- CsCl-type LaAg (Pm-3m): r2SCAN bulk modulus B 55 GPa [observed: bulk modulus 48.9 GPa (270 K, from measured elastic constants)]
- hexagonal Fe₃Ge: r2SCAN bulk modulus B 143 GPa
- orthorhombic PtHf₆C₄ (Cmcm, #63): r2SCAN+rVV10 bulk modulus B 212 GPa
- cubic NbBaO₃, at 10 GPa: PET-OMAD-S (machine-learned potential) bulk modulus B 224 GPa
- Ba4Mg(CN2)4F2 (P21/c): r2SCAN bulk modulus B 68 GPa
- cubic GaRb₃H₆ (Fm-3m, #225): PBEsol bulk modulus B 22 GPa
- monoclinic VPt₄Cu₄La₁₆Ba₇O₄₀ (C2, #5): r2SCAN+U bulk modulus B 117 GPa
- orthorhombic Ru₅Ta₃ (Cmmm, #65): r2SCAN bulk modulus B 281 GPa
- In3AsP2 (Cc): r2SCAN bulk modulus B 65 GPa
- hexagonal RuYP (P-62m, #189): r2SCAN bulk modulus B 154 GPa
- tetragonal GaRuV₄ (P4/mmm, #123): r2SCAN bulk modulus B 186 GPa
- CaLaPt2In4 (Amm2): r2SCAN bulk modulus B 81 GPa
- tetragonal Al₂In₂PSb₃ (P-4m2, #115): PET-OMAD-S (machine-learned potential) bulk modulus B 50 GPa
- tetragonal Dy₄Na₅Si₄O₁₆F (I-4, #82): r2SCAN bulk modulus B 119 GPa
- orthorhombic YLa₂SbO₇ (Imma, #74): r2SCAN bulk modulus B 156 GPa
- orthorhombic VCa₂N₃ (Cmc2₁, #36): r2SCAN bulk modulus B 109 GPa
- orthorhombic SnZnY₂Ge (Pmmn, #59): r2SCAN bulk modulus B 71 GPa
- TlSrSCl (R3m): PET-OMat-S (machine-learned potential) bulk modulus B 15 GPa
- tetragonal CuPd₆Nb (P4/mmm, #123): r2SCAN bulk modulus B 190 GPa
- Lu3O (P63/mcm), on the lattice of Sc3O: PBEsol bulk modulus B 127 GPa
- Zr4AuGa (P4/mcc): r2SCAN bulk modulus B 119 GPa
- monoclinic CdCu₂GeS₃Se (Cm, #8): PBEsol bulk modulus B 76 GPa
- Mg4Pt5In (P4/mmm): r2SCAN bulk modulus B 141 GPa
- orthorhombic LuGdO₃ (Pnma, #62): r2SCAN bulk modulus B 160 GPa
- half-Heusler SnPtZr: r2SCAN bulk modulus B 146 GPa
- tetragonal Ga₂Au₂Ca (I4/mmm, #139): r2SCAN bulk modulus B 81 GPa
- MnFe3Ga2 (C2/c): r2SCAN bulk modulus B 139 GPa
- Ca2LaY (P4mm): r2SCAN bulk modulus B 23 GPa
- Ba3Mg4Sn4 (Immm): r2SCAN bulk modulus B 38 GPa
- AgAuNi10 (C2/m): r2SCAN (remark: doubtful) bulk modulus B 184 GPa
- monoclinic Sn₅MnSe₆ (C2/m, #12): r2SCAN+rVV10 bulk modulus B 52 GPa
- tetragonal In₄MnZnSe₈ (P-4, #81): r2SCAN+rVV10 bulk modulus B 36 GPa